{"formula": "ScZr2", "sg": "C2/c", "xc": "r²SCAN", "absorption cross section per unit volume of a small sphere in water from 400 to 700 nm [μm²/μm³]": 13, "absorption cross section per unit volume of a small sphere in water from 700 to 1350 nm [μm²/μm³]": 4.5}
{"formula": "Ta7Fe6B8", "sg": "P6/m", "xc": "r²SCAN", "plasma energy [eV]": 1.51, "rms Fermi velocity ⟨v_F²⟩^(1/2) [×10⁵ m/s]": 2.06, "ρ_0 × λ [×10⁻¹⁶ Ω m²]": 49.6, "lowest plasma frequency ω_p [eV]": 1.22, "highest plasma frequency ω_p in any direction [eV]": 1.97, "ρλ product along the best axis [×10⁻¹⁶ Ω m²]": 33.4}
{"formula": "Cr3Si-type Mo3Al", "case": "Si in dilute solid solution", "xc": "r²SCAN", "remark": "it replaces Al", "dissolution energy at saturation [eV]": 0.04, "solute relaxation volume [Å³ per solute atom]": -2.3}
{"formula": "Ba2Au4Ge3As", "sg": "P-4m2", "xc": "r²SCAN", "nearest-neighbour bond length d(Au–Ge) [Å]": 2.62, "nearest-neighbour bond length d(Au–As) [Å]": 2.68, "nearest-neighbour bond length d(Ba–Ge) [Å]": 3.51}
{"formula": "Nb3Pd", "sg": "Cmmm", "xc": "r²SCAN", "volume per atom [Å³/atom]": 17.1}
{"formula": "Cs2Pt3S4", "sg": "Fmmm", "case": "for T = 600 K", "xc": "r²SCAN+rVV10", "phonon thermal conductivity along the a axis [W/m-K]": 2.4, "LTC along the b-axis [W/m-K]": 2.1, "c-axis lattice thermal conductivity [W/m-K]": 0.31}
{"formula": "Co4FeRu3", "sg": "Im-3m", "xc": "GGA-PBEsol", "mean density of states in a window of roughly ±0.2 eV centred on E_F [states/eV per atom]": 1.540, "spin polarisation in the vicinity of the Fermi level [%]": -46.33, "largest on-site spin moment [μB]": 2.982}
{"formula": "TbNiGa2", "sg": "Cmcm", "xc": "r²SCAN", "Im ε_inter at ħω = 3 eV": 12, "Im ε_inter at ħω = 5 eV": 9.1}
{"formula": "TlInRuH6", "sg": "P312", "xc": "GGA-PBEsol", "volume per atom [Å³/atom]": 12.3}
{"formula": "rhombohedral Bi2Se3(0001) on a rhombohedral Ge4As2Te7(0001) substrate", "xc": "r²SCAN+rVV10", "W_sep [J m-2]": 0.327, "minimum interfacial distance [Å]": 3.74}
{"formula": "Zn3BeS4", "sg": "I-42m", "xc": "r²SCAN", "r2SCAN band gap without spin-orbit coupling [eV]": 3.37}
{"formula": "2H-LiNbS2", "case": "p-type conduction", "xc": "HSE06 + spin-orbit coupling", "highest power factor normalised by the relaxation time at 300 K [×10¹⁰ W/(m K² s)]": 4.7, "highest power factor normalised by the relaxation time at 900 K [×10¹⁰ W/(m K² s)]": 32}
{"formula": "NiPt6Sb", "sg": "Fmmm", "xc": "r²SCAN", "Sb quadrupolar coupling magnitude [MHz]": 89.0, "highest nuclear quadrupole resonance frequency of antimony [MHz]": 26.1}
{"formula": "NiSn(BO3)2", "sg": "P2/c", "xc": "r²SCAN+U", "formation energy per atom [eV per atom]": -2.17}
{"formula": "FeIr", "sg": "Pm-3m", "xc": "r²SCAN", "stiffness coefficient c11 [GPa]": 316, "stiffness coefficient c12 [GPa]": 226, "stiffness coefficient c44 [GPa]": 171}
{"formula": "PdCuAu", "sg": "Cmcm", "xc": "r²SCAN", "bulk resistivity times mean free path along the axis where the product is largest [×10⁻¹⁶ Ω m²]": 12.7}
{"formula": "Nb7Mo", "sg": "I4/mmm", "case": "(100) surface, 9.2 Å film", "xc": "r²SCAN+D3(BJ)-ATM", "vacuum work function [eV]": 4.52}
{"formula": "Be2GaPN4", "sg": "I-4", "case": "(102) surface", "xc": "r²SCAN", "remark": "may be polar", "surface energy γ [J m-2]": 2.49}
{"formula": "SrFeO3", "sg": "C2/m", "xc": "HSE", "calculated band-gap energy [eV]": 0.00, "measured": "SrFeO3 (Pm-3m): band gap = 0.0 eV (film, ellipsometry)"}
{"formula": "Ga3AlP2As2", "sg": "Fmm2", "case": "[010], [001] shear strain component = +1.8%", "xc": "GGA-PBEsol", "remark": "doubtful", "one-third of the trace of the high-frequency dielectric tensor": 11.11, "directionally averaged long-wavelength refractive index": 3.334}
{"formula": "indium phosphide", "xc": "optB86b-vdW", "isotropic modulus of rigidity [GPa]": 30.6, "effective isotropic Young modulus Y [GPa]": 78.9, "isotropic transverse contraction ratio": 0.291, "c11 [GPa]": 89.3, "c12 [GPa]": 49.8, "c13 [GPa]": 49.8, "measured": "shear modulus = 34.3 GPa (isotropic average of measured elastic constants), Young's modulus = 95 GPa (polycrystal), Poisson's ratio = 0.292 (isotropic average of measured elastic constants), C11 = 102.2 GPa (zinc blende, 300 K), C12 = 57.6 GPa (cubic ZnS structure)"}
{"formula": "Ba2Bi2O2Se3", "sg": "C2/m", "xc": "r²SCAN and r²SCAN+rVV10", "ω_LO,max [1/cm]": 569}
{"formula": "Hf7Zr8GeO32", "sg": "I-42m", "xc": "HSE", "formation energy per atom [eV per atom]": -3.46}
{"formula": "Ti5Si3/ZnS(110) Schottky contact", "xc": "r²SCAN with HSE06 band edges", "remark": "this method failed a lab check: a barrier's change between two contacts on one III–V crystal; this method failed a lab check: a barrier's change between two nitrides or other such compounds on Si or Ge", "n-SBH [eV]": 1.18, "p-SBH [eV]": 2.18}
{"formula": "Ca6AgIn3", "sg": "P21/m", "xc": "r²SCAN", "plasma energy [eV]": 1.67, "rms Fermi velocity ⟨v_F²⟩^(1/2) [×10⁵ m/s]": 3.12, "ρ_0 × λ [×10⁻¹⁶ Ω m²]": 58.0, "lowest plasma frequency ω_p [eV]": 1.23, "highest plasma frequency ω_p in any direction [eV]": 2.27, "ρλ product along the best axis [×10⁻¹⁶ Ω m²]": 34.5}
{"formula": "LaMg2Al9", "sg": "R-3m", "xc": "r²SCAN", "average interband dielectric loss factor ε″ over the 800–2500 nm band": 79}
{"formula": "CsMnBi", "sg": "P4/nmm", "xc": "r²SCAN+rVV10 shifted to the HSE06 gap", "calculated energy difference ΔE (absorption onset minus band gap) [eV]": 0.09, "direct absorption edge (α = 10 μm⁻¹) [eV]": 2.01, "α_dir(589 nm) [per μm]": 14, "ideal solar cell efficiency for a 0.5 μm thick absorber with direct absorption only [%]": 30.2}
{"formula": "amorphous Fe75B20Ni5", "xc": "r²SCAN", "remark": "a learned potential made the glass; this method failed its lab check", "lattice thermal conductivity at 300 K [W/m-K]": 0.96}
{"formula": "HoAl3C3", "sg": "P63/mmc", "xc": "r²SCAN shifted to the HSE06 gap", "refractive index at 589 nm (E ⊥ c)": 3.49, "index of refraction along c at a wavelength of 589 nm": 4.05}
{"formula": "C24H34N2O2Si2", "sg": "P-1", "xc": "r²SCAN+rVV10", "electron occupation of the 2p subshell per nitrogen atom": 3.6, "occupied N 2p band center relative to the valence band maximum [eV]": -2.75, "electron occupation of the 1s subshell per hydrogen atom": 0.7, "occupied H 1s band center relative to the valence band maximum [eV]": -4.80, "electron occupation of the 3p subshell per silicon atom": 1.5, "occupied Si 3p band center relative to the valence band maximum [eV]": -4.08}
{"formula": "Nd5TeSe4", "sg": "C2/m", "xc": "r²SCAN+rVV10", "shear modulus [GPa]": 32, "E-modulus [GPa]": 85}
{"formula": "LaBi3Te6", "sg": "P21/m", "xc": "r²SCAN shifted to the HSE06 gap + spin-orbit coupling", "real part of the refractive index at 589 nm with the electric field 20° off the a axis": 4.17, "RI at 589 nm (along b)": 4.30, "refractive index n for 589 nm light polarised at 41° to the c axis": 4.37}